First-principles data

Within r²SCAN+rVV10, caesium hydroxide in Cmc21 is found to have a D_calc of 4.66 g/cm^3, a ΔE vs. competing phases of -172 meV atom⁻¹ and a cohesive energy of 3.45 eV/atom.
As measured, Pd2Al3 (P-3m1) has a density of 6.132 g/cm³ (X-ray). Within r²SCAN, delta-Pd2Al3 is found to have a D_calc of 6.14 g/cm^3, a cohesive energy of 4.60 eV/atom and a density of states at the Fermi level of 0.217 per eV per atom.
La3InC in Pm-3m was studied in r²SCAN, where its average volume per atom equals 29.0 Å^3/atom.
Within PET-MAD-S 1.6 (machine-learned potential), Cs2AgInCl4F2 in I4/mmm (remark: doubtful: the cell and its end members may not have kept one structure) is found to have an alloy formation enthalpy from the Fm-3m parent compounds Cs2AgInCl6 and Cs2AgInF6 of 30.05 meV atom⁻¹.
La3CuO6 in P2/m (no spin) was studied in r²SCAN, where its D_calc equals 6.44 g/cm^3 and its cohesive energy equals 6.25 eV/atom.
Tm3Pt4Al4 in Immm was studied in GGA-PBE (remark: 4f moments left out), where its magnetic moment equals 0.00 μ_B/atom.
NaAsF4 in C2 was studied in GGA-PBEsol, where its largest e33 over all crystal orientations equals 0.40 C/m2, its highest longitudinal piezoelectric charge constant equals 22.7 pC/N, its maximum longitudinal piezoelectric voltage coefficient equals 543.3 mV m/N, its largest shear piezoelectric strain constant equals 35.5 pC/N, its hydrostatic charge constant (dh) equals 11.7 pC/N and its maximum electromechanical coupling coefficient k_t² equals 11.8 %.
Within GGA-PBE, KLuHf2O6 in Pmc21 is found to have a heat of formation of -3.19 eV/atom.
ThPt2 in I4/mmm (no spin) was studied in r²SCAN, where its D_calc equals 16.36 g/cm^3, its cohesive energy equals 7.09 eV/atom and its density of states at the Fermi level equals 0.295 per eV per atom.
NiCuSn in I4mm was studied in GGA-PBEsol, where its softest optical mode frequency at q = 0 (negative if unstable) equals 140.3 cm⁻¹.
Within PET-OMAD-S (machine-learned potential), alpha-titanium (-1.2% biaxial strain in the (0001) plane) (remark: without LO-TO splitting) is found to have a highest Γ-point phonon frequency of 217 cm⁻¹.
Within PET-OMat-S (machine-learned potential), BAl2PAs2 in P3m1 is found to have a Hill shear modulus of 50.64 GPa, a Young's modulus (Voigt–Reuss–Hill average) of 126.5 GPa, an elastic stiffness c11 of 148.0 GPa, an elastic stiffness c12 of 45.60 GPa, an elastic stiffness c13 of 44.93 GPa and an elastic stiffness c33 of 192.0 GPa.
ordered Mg0.75Zn0.25O in Pmmm (-3% uniaxial strain along [100], other dimensions held) was studied in GGA-PBEsol, where its static dielectric constant ε0 equals 11.6.
GaICl4 in C2 was studied in r²SCAN, where its I EFG Vzz equals 205.84 10²¹ V/m², its iodine quadrupole asymmetry parameter equals 0.00 and its highest ¹²⁷I nuclear quadrupole resonance (NQR) frequency equals 1027.3 MHz.
Within phonons alone in r²SCAN, at 300 K, RhCuBe2 in Fm-3m is found to have a r2SCAN electron mean free path at 300 K of 12.2 nm.
Within r²SCAN+rVV10, the (001) surface plane of ThCr2Si2-type BaRh2As2 (another cut) is found to have a γ_surf of 0.92 J m⁻².
TiTaN in P3m1 was studied in RPBE, where its heat of formation equals -1.01 eV/atom.
Within r²SCAN, GaRhO3 in C2/m is found to have a heat of formation of -1.46 eV/atom.
Experimentally, BaSiN2 (Cmce) has a volume of 15.09 Å³/atom (150 K, diffraction). BaSiN2 in Cmce was studied in GGA-PBE, where its average volume per atom equals 15.5 Å^3/atom.
Within WC, the neutral Te vacancy in a sheet of gallium(II) telluride (36-atom cell) (remark: doubtful) is found to have a conduction band minimum below the vacuum level of 4.55 eV.
MoMn2B4 in Immm was studied in GGA-PBEsol, where its smallest principal value of the phonon-limited resistivity tensor at 300 K equals 11.41 micro-ohm cm, its mean current spin polarization ⟨P⟩ (e-ph scattering only) equals 33 %, its magnitude of the mean phonon-limited current spin polarization equals 33 % and its highest spin polarisation of the phonon-limited conductivity along any direction equals 46 %.
An ultrathin sheet of ZrPt2Se3Te3 in Cm (1 layer) was studied in r²SCAN+D3(BJ), where its energy of cleavage equals 0.40 J m⁻².
ZrSi2-type hafnium digermanide was studied in GGA-PBE, where its B0 equals 112 GPa.
Within DD-RSH-CAM with spin-orbit coupling, Sr2CaAsN in Imma is found to have a calculated band gap Eg of 1.26 eV.